First-principles data

Task: estimate the r2SCAN result for tetragonal LuNi2Si2 in I4/mmm.
Answer: free-carrier plasma energy without interband screening 5.21 eV, minimum unscreened ħω_p over polarizations 4.67 eV, lowest bulk plasmon energy 17.49 eV, plasmonic quality factor −ε1/ε2 at 633 nm 0.25, solar absorptivity of the opaque material 41 % and daylight transmission at 10 nm thickness 41 %

Task: estimate the r2SCAN+rVV10 result for W2Se3S in P-6m2 (at 300 K).
Answer: median phonon group velocity (heat-carrying modes, κ_max direction) 2.3 km s⁻¹ and median relaxation time τ of the heat carriers in the direction of maximum thermal conductivity 62 ps

Q: What does r2SCAN give for trigonal LaScTeO6 in P-31c?
A: The E_form is -2.71 eV per atom.

Task: estimate the r2SCAN + SOC result for Ti2TlC MAX phase (remark: The undoped crystal's own electrons and holes change the coefficient by 10 μV/K or more up to 10²¹ per cm³ at 300 K, up to 10²¹ at 600 K and up to 10²¹ at 900 K, and the second set's often at heavier doping and lower temperature too. Those values hang on the overlap, and on giving electrons and holes the same relaxation time. r2SCAN can close a real gap. HSE06 gives these bands no gap).
Answer: ni(300 K) 9.2e+21 cm^-3, ni(600 K) 9.2e+21 cm^-3 and ni(900 K) 9.1e+21 cm^-3

As measured, unstrained CrN (Fm-3m) has a volume of 8.92 Å³/atom (diffraction).
Task: estimate the MACE-MPA-0 (machine-learned potential) result for hexagonal chromium mononitride in P63/mmc (uniaxially strained by -1% along [1-100]).
Answer: volume 8.1 A^3/atom

Q: What does r2SCAN+rVV10 give for hexagonal Nb4GaC3 in P63/mmc?
A: The net spin moment is 0.00 μ_B/atom.

Task: estimate the r2SCAN+U result for monoclinic Hg2Mn3O8 in C2/m.
Answer: computed minimum direct band gap 1.70 eV and computed E_gap with SO coupling 1.56 eV

Task: estimate the r2SCAN+rVV10 result for monoclinic K3PaBr6 in P21/c.
Answer: depth of the other spin channel's band edge below the valence band maximum 4.43 eV and CBM offset between the two spin channels 0.08 eV